Simulation summary

In experiments on K2Ca(CO3)2 (R-3m), the bulk modulus is 46.9 GPa (single crystal, 295 K, single-crystal and powder synchrotron XRD in a diamond anvil cell). According to r2SCAN, K2Ca(CO3)2 (R-3m) has a bulk modulus B of 48.0 GPa.
At the vdW-DF-cx level, a cadmium dopant on a copper site in ZnCuLa$_4$ (P4/mmm, tetragonal) (sublattice concentration 1/4) shows a near-Fermi-level density of states (DOS, window half-width ≈ 0.4 eV) of 1.302 states/eV per atom.
At the r²SCAN+rVV10 level, a ZnGeP$_2$(100) (I-42d)/NaMgF$_3$(010) (Pnma) stack shows an interfacial work of separation of 0.493 J/m², a shortest nearest-neighbour distance across the interface of 2.00 angstrom and an interfacial dipole energy of 0.321 eV.
At the r²SCAN+U level, Co$_4$Cu$_3$LaO$_{12}$ (Im-3, cubic) shows a nearest-neighbour bond length d(Cu–O) of 1.86 angstrom, a nearest-neighbour bond length d(Co–O) of 1.92 angstrom and a nearest-neighbour bond length d(La–O) of 2.57 angstrom.
According to r²SCAN+SOC, free holes in cubic In$_2$ZnS$_4$ has a 600 K Seebeck coefficient when doped to 1e+18 carriers per cubic centimeter of 812 uV/K, a 600 K Seebeck coefficient when doped to 1e+19 carriers per cubic centimeter of 613 uV/K, a 600 K Seebeck coefficient when doped to 1e+20 carriers per cubic centimeter of 415 uV/K and a 600 K Seebeck coefficient when doped to 1e+21 carriers per cubic centimeter of 218 uV/K.
According to PBEsol, CrB-type VB (Cmcm) (+2.4% biaxial strain in the (100) plane, other dimensions held) has a lowest Γ-point phonon frequency excluding acoustic modes (imaginary reported as negative) of 271.9 cm-1.
According to r²SCAN+U, CoMgBaF$_7$ (P2$_1$/c, monoclinic) has a magnitude of C$_Q$(Mg) of 4.15 MHz, a frequency of the uppermost Mg NQR line of 1.24 MHz, a main component V$_{zz}$ of the EFG tensor at Co of 19.6 ×10²¹ V/m², an asymmetry parameter η of the Co EFG tensor of 0.04, a magnitude of C$_Q$(Co) of 199 MHz and a frequency of the uppermost Co NQR line of 42.7 MHz.
According to r²SCAN+U shifted to the HSE06 gap, Ti$_6$Ba$_2$O$_{13}$ (C2/m, monoclinic) has a long-wavelength limit of the optical refractive index n$_∞$ of 2.48, an ε$_∞$ of 6.14, a refractive index at a wavelength of 589 nm of 2.04, a Δn(λ → ∞) of 0.405, a 589 nm birefringence of 1.179 and a lowest photon energy with direct absorption coefficient α$_{dir}$ ≥ 1 μm⁻¹ of 1.47 eV.
According to r2SCAN, Tl$_2$Rb$_3$CsF$_6$ (C2/m, monoclinic) has an electron band mass of 0.94 m_0.
According to r²SCAN+rVV10, C$_{14}$H$_{12}$Cl$_6$Si$_2$ (P-1, triclinic) has a mean Bader atomic volume of silicon of 4.6 Å^3, a mean Bader atomic volume of carbon of 11.1 Å^3, a mean Bader atomic volume of hydrogen of 6.7 Å^3 and a mean Bader atomic volume of chlorine of 32.1 Å^3.
At the r2SCAN level, TiVMoRh (F-43m) shows an avg. Bader charge (Ti) of 1.33 e, an avg. Bader charge (V) of 0.92 e, an avg. Bader charge (Mo) of -0.60 e and an avg. Bader charge (Rh) of -1.64 e.
According to r2SCAN, AlHf$_5$ (Cmmm, orthorhombic) has an atomic volume of 21.0 A^3/atom.